DFT results

We ran r²SCAN+D3(BJ) on Sb substituting for Te (site 1 of 2) in Hf2Se3Te (P3m1) (1 in 8) and found that its a-axis length is 3.790 Å, its lattice constant c is 25.52 Å, its mean dopant–neighbour distance over the 3 closest atoms is 2.920 Å and its change in average atomic volume is -0.415 %.
When MgVO(AsO4) (#19) is calculated with r²SCAN, the net magnetic moment μ is 0.00 μB/atom.
We ran r²SCAN on WMo (P4/nmm) and found that its C11 is 480 GPa, its C12 is 228 GPa, its C13 is 178 GPa, its C33 is 535 GPa, its C44 is 124 GPa and its C66 is 172 GPa.
We ran rVV10 on Cd2STe (#166) (at 2 GPa) and found that its lowest optical phonon frequency at Γ (imaginary shown as negative) is 62.19 1/cm.
When NaY(NH2)4 (#9) is calculated with r²SCAN, the Y 4d electron count per atom (filled states) is 1.2, the DOS-weighted average of E − E_VBM over occupied Y 4d states is -2.29 eV, the N 2p electron count per atom (filled states) is 4.4, the DOS-weighted average of E − E_VBM over occupied N 2p states is -2.72 eV, the H 1s electron count per atom (filled states) is 0.4 and the DOS-weighted average of E − E_VBM over occupied H 1s states is -5.61 eV.
When Zr2SiC (#194) is calculated with PET-MAD-S 1.6 (machine-learned potential), the volume per atom is 16.3 Å^3/atom.
When melt-quenched amorphous Al2O3-Y2O3-HfO2 (31.9 mol% Y2O3 and 31.9 mol% HfO2, balance Al2O3) is calculated with r²SCAN (remark: a learned potential made the glass), the static relative permittivity is 13.887.
When Mn2FeSn (#123) is calculated with DFT-LDA, the net magnetic moment μ is 1.46 μB/atom. Experiment gives Mn2FeSn (alloy, P63/mmc) a saturation moment per atom of 1.045 μB (5 K, neutron powder diffraction).